With HSE06, we obtain for HfPd₂ in No. 139 an E_form of -0.97 eV per atom.

With r²SCAN+rVV10, we obtain for CsRb₄K₃I₈ in No. 166 a single-axis rms displacement u_rms (Cs, 298 K) of 0.184 Å, a single-axis rms displacement u_rms (Rb, 298 K) of 0.192 Å, a single-axis rms displacement u_rms (K, 298 K) of 0.197 Å and a single-axis rms displacement u_rms (I, 298 K) of 0.192 Å.

With RPBE, we obtain for the (010) ScTi₂N₃ surface in No. 71 a DFT-RPBE adsorption energy E_ads of O of -0.355 eV.

With r²SCAN-L, we obtain for wurtzite ZnS a calculated band-gap energy of 2.49 eV. Experiment gives ZnS (P63mc) a band gap of 3.91 eV (2H, 2 K, gap at Gamma).

Calculations on Ta2MnRu in P4/mmm with r2SCAN yield an interband imaginary permittivity ε″ at 3 eV of 26 and an interband imaginary permittivity ε″ at 5 eV of 15.

Calculations on chalcopyrite ZnSnN2 in I-42d with HSE06 with spin–orbit coupling yield an intrinsic thermopower at 900 K of -448 uV/K.

Calculations on orthorhombic CaHfO₃ with the study of doping limits (r²SCAN, against HSE06's band edges) yield a p-type doping limit relative to the valence band maximum of 1.48 eV and a CBM energy minus n-type Fermi-level pinning energy of 0.50 eV.

With r²SCAN+rVV10, we obtain for CeP in No. 225 a shear modulus of 53 GPa and a modulus of elasticity of 125 GPa.

Calculations on PaMn₂GaGe in No. 107 with r2SCAN yield an E_form of -0.36 eV per atom.

With r2SCAN, we obtain for Mg₂Ag₂Zn in No. 12 an optical dielectric constant (real part, 633 nm) of -11 and an imaginary part of the relative permittivity at 633 nm of 20.

With r²SCAN+rVV10, we obtain for In₄Ga₂Bi₃ in No. 2 an elastic stiffness constant C11 of 47.8 GPa, an elastic stiffness constant C12 of 32.1 GPa, an elastic stiffness constant C13 of 38.2 GPa, an elastic stiffness constant C22 of 44.3 GPa, an elastic stiffness constant C23 of 35.6 GPa and an elastic stiffness constant C33 of 57.5 GPa.

With PBEsol, we obtain for TaSiAs in P4/nmm a volume of 15.8 Å³ per atom. As measured, TaSiAs (P4/nmm) has a volume of 16.03 Å³/atom (diffraction).

Calculations on MgZnGeS₄ in No. 82 (-1.2% uniaxial strain along [110]) with r2SCAN yield a lowest Γ-point phonon frequency excluding acoustic modes (imaginary reported as negative) of 107.3 cm⁻¹, an average high-frequency dielectric constant of 5.048 and a n_avg (long-wavelength limit, mean over directions) of 2.247.

With r2SCAN, we obtain for SrCaZn₂Sn₂ in No. 164 a Zn 3d orbital occupancy per atom of 10, a barycentre of the filled part of the Zn 3d band referenced to the Fermi energy of -7.94 eV, a Sn 5s orbital occupancy per atom of 1.7, a barycentre of the filled part of the Sn 5s band referenced to the Fermi energy of -7.80 eV, a Sn 5p orbital occupancy per atom of 4.3 and a barycentre of the filled part of the Sn 5p band referenced to the Fermi energy of -2.33 eV.

Calculations on FrBiO₂ in No. 15 with r²SCAN+rVV10 yield an E_hull of 0.0 meV atom⁻¹, a density of 7.78 g/cm3 and a SOC-corrected formation energy of -1.378 eV per atom.

Calculations on Tm2NiSn6 in Cmmm with r2SCAN yield a total e–ph coupling constant of 0.31, a partial λ of the lowest three phonon branches relative to λ_tot of 14 %, a SC transition temperature with 4f magnetism ignored of 0.00 K, a Tc (anisotropic gap, no 4f moments) of 0.00 K, an electronic specific heat coefficient γ including electron-phonon enhancement of 8.4 mJ/(K² mol of formula units) and a density of states at the Fermi level for both spins of 0.30 per eV per atom.

Calculations on MgNiIn4 in I4/mcm with r2SCAN yield a Ni 3d orbital occupancy per atom of 8.9, a barycentre of the filled part of the Ni 3d band referenced to the Fermi energy of -1.73 eV, an In 5s orbital occupancy per atom of 1.2, a barycentre of the filled part of the In 5s band referenced to the Fermi energy of -5.23 eV, an In 5p orbital occupancy per atom of 2.2 and a barycentre of the filled part of the In 5p band referenced to the Fermi energy of -3.26 eV.

Calculations on CsBiHgBr₆ in No. 149 with r²SCAN+rVV10 yield a volume of 40.5 Å³ per atom.

With r2SCAN, we obtain for Sc2Mg2AgAu2Zn in P-4m2 a bare conduction-electron plasma energy Ep of 5.06 eV, a lowest principal unscreened plasma frequency of 4.99 eV, a ħω of the lowest plasmon of 12.15 eV, a quasi-static Q_LSPR (−ε1/ε2) at 633 nm of 0.76, a solar absorptance at zero transmittance of 34 % and a fraction of daylight transmitted by a 10-nm-thick film of 46 %.

With r2SCAN, we obtain for SrAg₂Zn₃ in No. 191 a CIELAB lightness L* of 88, an a* value of -2, a CIELAB b* of 8 and a CIELAB chroma of 8.

Calculations on Zr2TiNi4Sb4 in I-42m (at 600 K) with r2SCAN yield a lattice thermal conductivity (kL) of 4.0 W/(m K), a κ_lat without phonon-isotope scattering of 4.0 W/(m K), a κL at 100 nm grain size of 2.8 W/(m K), a lattice thermal diffusivity of 1.9 mm²/s, a volumetric heat capacity at constant volume of 2.09 MJ/(m³ K) and a heat-capacity-weighted relative anharmonic linewidth (% of phonon frequency) of 1.3.

With r2SCAN, we obtain for EuB4O7 in Pmn21 a me* of 1.50 m_0.

With r2SCAN, we obtain for Sr₃Ga₃Ge₂NbO₁₄ in No. 150 an E(VB) − E(VB−1) of 0.00 eV.

With r²SCAN shifted to the HSE06 gap, we obtain for Ba₃Bi(BO₃)₃ in No. 148 an ordinary index no at 589 nm (E ⊥ c) of 1.89 and a refractive index nc at 589 nm of 1.93.